ThSbTe [P4/nmm] | PBEsol, at 300 K with vibrations | mean atomic volume at T = 300 K from the PBEsol functional with lattice vibrations 29.16 Å^3/atom
Mo2AsP [P-6m2] | DFT-PBE | D(E) averaged from about 0.2 eV below to about 0.2 eV above E$_F$ 0.458 states/eV per atom | Fermi-surface average of v$_F$ 5.430 10⁵ m/s
Tl2HfCl6 [Fm-3m] | HSEsol | V/N 27 Å^3/atom
NiAs-type nickel bismuthide [P6$_3$/mmc] | DFT-PBE | density 11.18 g/cm^3 | signed distance to the hull of all other phases (positive above) 14 meV/atom | cohesive energy of the solid 3.66 eV atom⁻¹ | total DOS at the Fermi energy 0.69 per eV per atom
BaNaAs [F$\bar{4}$3m] | an independent-particle absorption spectrum (r²SCAN+rVV10, shifted to HSE06's gap) | ion-clamped dielectric constant within the independent-particle approximation (IPA) 6.27 | Δn(ω→0) in the IPA 0.000 | zero-frequency IPA refractive index n(0) 2.50 | polarization anisotropy of the absorption onset 0.00 eV | calculated absorption onset offset E$_{onset}$ − E$_g$ 0.63 eV
Zn2P2S6 [C2/m] | optB86b-vdW | magnetization M 0.0 Bohr magnetons per atom
ReNb [Pm$\bar{3}$m] | DFT (r2SCAN) | density 14.27 g/cm^3 | cohesive energy of the solid 7.34 eV atom⁻¹ | total DOS at the Fermi energy 0.22 per eV per atom; vs experiment: Nb0.5Re0.5 (alloy, σ, P42/mnm): density = 14.4 g/cm³
L12 TiIr3 [Pm-3m] | DFT-PBEsol | smallest principal value of the phonon-limited resistivity tensor at 300 K 11.76 micro-ohm cm | resistivity anisotropy ρ$_{max}$/ρ$_{min}$ 1.00 | resistivity due to phonon scattering at 77 K, calculated with Ziman's formula 1.68 micro-ohm cm | temperature coefficient of the phonon-limited resistivity at 300 K 0.37 % per K | electron momentum relaxation time at 300 K (Drude model) 11.1 fs | plasma frequency (PBEsol) 6.12 eV
ordered In$_{0.5}$Ga$_{0.5}$S$_{0.5}$Se$_{0.5}$, nanosheet, two monolayers stacked with a 180° twist, selenium above indium | PET-OMat-S+D3(BJ) (machine-learned potential) | interlayer binding energy E$_b$ of the two sheets 0.300 J m⁻²
B20 iron monosilicide, spin-paired calculation | r²SCAN+rVV10 | V/N 11 Å^3/atom
rocksalt strontium monoselenide [Fm$\bar{3}$m] | DFT (LDA) | V/N 29 Å^3/atom; vs experiment: volume = 30.23 Å³/atom (diffraction)
AlB2-type yttrium diboride | DFT (r2SCAN) | lowest principal value of ρ$_e$-ph at 300 K from the r2SCAN functional 14.11 micro-ohm cm | ratio of the largest to the smallest principal resistivity calculated with r2SCAN 1.11 | phonon-limited resistivity at 77 K from the Ziman formula (r2SCAN) 1.00 micro-ohm cm | temperature coefficient of the phonon-limited resistivity at 300 K in r2SCAN 0.48 % per K | Drude mean free time of electrons at 300 K from the r2SCAN functional 12.4 fs | unscreened plasma frequency ω$_p$ from the r²SCAN functional 5.21 eV
Ta$_5$Ge$_3$ [I4/mcm] | DFT (r2SCAN) | B$_0$ 211 GPa
Ir$_3$OsMn [Cm] | DFT (r2SCAN) | largest atom-resolved magnetic moment 3.40 μ_B | net magnetization 0.00 T | absolute DOS spin polarization at E$_F$ 0.0 % | energy change from FM to the most stable non-FM ordering -95 meV per magnetic atom
D019 ZrNi$_3$ | DFT-PBEsol | electron-phonon resistivity at 300 K 21 micro-ohm cm
SnAuLu [F$\bar{4}$3m] | optB88-vdW | D(E) averaged from about 0.2 eV below to about 0.2 eV above E$_F$ 0.072 states/eV per atom
Ni$_5$Y$_{12}$Si$_2$ [Imm2] | DFT (r2SCAN) | density 5.14 g/cm^3 | signed distance to the hull of all other phases (positive above) 53 meV/atom | cohesive energy of the solid 4.69 eV atom⁻¹ | total DOS at the Fermi energy 0.68 per eV per atom
InNaBr$_2$ [Cmcm] | r²SCAN+rVV10 | Fröhlich α$_e$ 2.78 | binding energy of the large electron polaron 49.1 meV | large hole polaron binding energy 47.5 meV | average energy of the polar LO modes 17 meV | static dielectric constant ε$_0$ in the Fröhlich polaron model 23.9
Nb$_2$TiCN$_2$ [P$\bar{6}$m2] | SevenNet-0 (machine-learned potential) | Hill-averaged shear modulus G$_H$ 127.5 GPa | VRH Young's modulus 333.9 GPa | elastic stiffness coefficient c$_{11}$ 454.7 GPa | elastic stiffness coefficient c$_{12}$ 187.2 GPa | elastic stiffness coefficient c$_{13}$ 169.7 GPa | elastic stiffness coefficient c$_{33}$ 696.4 GPa
HAsO2 [Pca21] | hybrid DFT (HSE06) | calculated electronic band gap 4.9 eV
OsLuSrH$_7$ [P3m1] | DFT (r2SCAN) | magnetization M 0.0 Bohr magnetons per atom
GaCa$_3$N [Pm$\bar{3}$m], compare: mixture | DFT (LDA) | LDA-calculated energy gap 0.00 eV
Sr$_3$SiO$_3$ [I$\bar{4}$2m] | DFT (r2SCAN) | V/N 18 Å^3/atom
FeKO$_3$ [I4$_1$32] | r²SCAN+U | V/N 12 Å^3/atom